With DFT (LDA), we obtain for 4H-SnS2 (+3.38% shear strain between [1-100] and [0001]) a computed band gap of 0.86 eV. Experiment gives unstrained SnS2 (4-layer polytype, P63mc) a band gap of 2.22 eV (optical absorption).
With MS-B86bl, we obtain for the (100) surface of ordered Sn0.25Si0.75 (Pmmn) (6.0 Å film, hydrogen-capped) a computed band gap of 1.84 eV.
Calculations on Pt3SSe3Te2 (Cm) with HISS yield a computed band gap of 0.00 eV.
Calculations on HgPbSSe (P2/m) (at 1.5 GPa) with hybrid DFT (HSE06) yield a computed band gap of 0.00 eV.
Calculations on FeRh4Pt5 (Pmmm) with DFT (r2SCAN) yield a computed band gap of 0.00 eV.
With DFT-PBEsol, we obtain for LaCoGa2Bi (P4/mmm) a computed band gap of 0.00 eV.
With hybrid DFT (HSE06), we obtain for EuEr2S4 (Pnma) (remark: 4f levels left out) a computed band gap of 1.65 eV.
With r2SCAN+U, we obtain for MgFeIrO6 (P-31c) a computed band gap of 0.00 eV.
With hybrid DFT (HSE06), we obtain for Ba2CdGa2O6 (C2/m) a computed band gap of 3.26 eV.
Calculations on PrYCu2O2S2 (P4mm) with DFT (r2SCAN) (remark: 4f levels left out) yield a computed band gap of 1.95 eV.
With hybrid DFT (HSE06), we obtain for BaSrPo2 (P4/mmm) a computed band gap of 2.14 eV.
With hybrid DFT (HSE06), we obtain for Cs3PO3F2 (Fmm2) a computed band gap of 6.27 eV.